Computed values

A-type La₂O₃, at 6 GPa | PBEsol | calculated minimum direct band gap: 3.870 eV; vs observed: La2O3 (C-form, Ia-3): optical gap 5.6 eV (film, onset of strong absorption, UV absorption edge)
Ge3Si (space group P63mc), +1.5% shear strain between [0001] and [1-100] | PBE0 | calculated minimum direct band gap: 1.500 eV
beta-cristobalite-type GeO₂ (space group I4̄2d) | HSE06@PBE | calculated minimum direct band gap: 5.923 eV; vs observed: GeO2 (rutile, P42/mnm): optical gap 5.35 eV (direct-allowed transition)
trigonal BeHgZn₆S₈ (space group P3m1) | PBEsol | calculated minimum direct band gap: 1.215 eV
wurtzite SiGe, -1.6% biaxial strain in the (0001) plane | PBEsol | calculated minimum direct band gap: 0.692 eV
trigonal InAlP₂ (space group P3m1) | GW (G₀W₀@PBE) | calculated minimum direct band gap: 2.365 eV; vs observed: Al0.5In0.5P (alloy, F-43m): smallest direct gap 2.69 eV (film, 5 K)
MgO (space group Fm-3m), -1% biaxial strain in the (110) plane | vdW-DF | calculated minimum direct band gap: 4.484 eV; vs observed: unstrained MgO (Fm-3m): band gap 7.67 eV (ground-state structure, not zinc-blende)
tetragonal GeSi₇ (space group I4̄2m) | MS2 | calculated minimum direct band gap: 1.138 eV
antifluorite Na2S (space group Fm-3m) | GW (G₀W₀@PBE) | calculated minimum direct band gap: 4.242 eV
BiSbTe3 (space group R3m), sheet, 3 layers | optB86b-vdW | calculated minimum direct band gap: 0.344 eV
rhombohedral GeSiC₂ (space group R3m), -1.2% biaxial strain in the (11-20) plane | PBEsol | calculated minimum direct band gap: 1.896 eV
tetragonal SnZnO₂ (space group I4̄2d) | AM05 | calculated minimum direct band gap: 0.235 eV
cubic TiSiO₄ (space group F4̄3m), at 2 GPa | PBE0 | calculated minimum direct band gap: 6.896 eV
rhombohedral AlBNP (space group R3m), +3% shear strain between [1-100] and [0001] | PBE0@PBE | calculated minimum direct band gap: 3.180 eV
rhombohedral AlBN₂ (space group R3m) | PBE0@PBE | calculated minimum direct band gap: 5.997 eV
SnHfS3 (space group Pnma), -1% uniaxial strain along [010] | PBEsol | calculated minimum direct band gap: 0.808 eV
scheelite SrWO₄ | GLLB-SC | calculated minimum direct band gap: 6.797 eV
cubic TiNiSi (space group F4̄3m), at 5 GPa | GW (G₀W₀@PBE) | calculated minimum direct band gap: 2.112 eV
cubic HfPdPb (space group F4̄3m) | GW (G₀W₀@PBE) | calculated minimum direct band gap: 1.184 eV
Ge3Hf3N8 (space group Pm) | PBE+rVV10L | calculated minimum direct band gap: 1.716 eV
LiF, +1% biaxial strain in the (111) plane, other dimensions held | GW (G₀W₀@PBE) | calculated minimum direct band gap: 13.31 eV; vs observed: unstrained LiF (Fm-3m): band gap 14.2 eV (bulk)
trigonal Al₂BP₃ (space group P3m1) | HSE06 | calculated minimum direct band gap: 2.065 eV
Ge-IV, (110) slab, 9.8 Å film, hydrogen-capped | r²SCAN | calculated minimum direct band gap: 0.201 eV
Sn2ZrGeO8 (space group Pmm2) | PBE (remark: doubtful) | calculated minimum direct band gap: 0.724 eV
tetragonal InAl₂As₃ (space group I4̄m2) | PBE0@PBE | calculated minimum direct band gap: 2.407 eV
cubic CaSe (space group Fm3̄m), on the lattice of CaS | r²SCAN | calculated minimum direct band gap: 3.254 eV; vs observed: unstrained CaSe (NaCl type, Fm-3m): smallest direct gap 4.9 eV (single crystal, 2 K, direct gap at X point)
tetradymite-type Bi₂Se₂Te, 2D sheet, 3 layers | HSE06@PBE | calculated minimum direct band gap: 1.068 eV; vs observed: bulk Bi2Se2Te (alloy, R-3m): band gap 0.25 eV (ARPES at 10-80 K)
orthorhombic NaZnHF₂ (space group Pmmm) | PBEsol+D3(BJ)+U | calculated minimum direct band gap: 4.549 eV
cassiterite (SnO₂), -3% biaxial strain in the (001) plane | GW (G₀W₀@PBE) | calculated minimum direct band gap: 2.696 eV; vs observed: unstrained SnO2 (tetragonal, P42/mnm): band gap 3.6 eV
cubic BaCaTi₂O₆ (space group Fm3̄m), +1% biaxial strain in the (110) plane | HSEsol | calculated minimum direct band gap: 3.196 eV
2H-SnS₂ (space group P3̄m1), -1.5% biaxial strain in the (0001) plane, other dimensions held | GW (G₀W₀@LDA) | calculated minimum direct band gap: 2.657 eV; vs observed: unstrained SnS2 (CdI2 type (C6), P-3m1): smallest direct gap 2.88 eV (direct transition, optical absorption)
thortveitite-type Mg₂As₂O₇, (110) slab, 15.5 Å film | PBEsol | calculated minimum direct band gap: 3.199 eV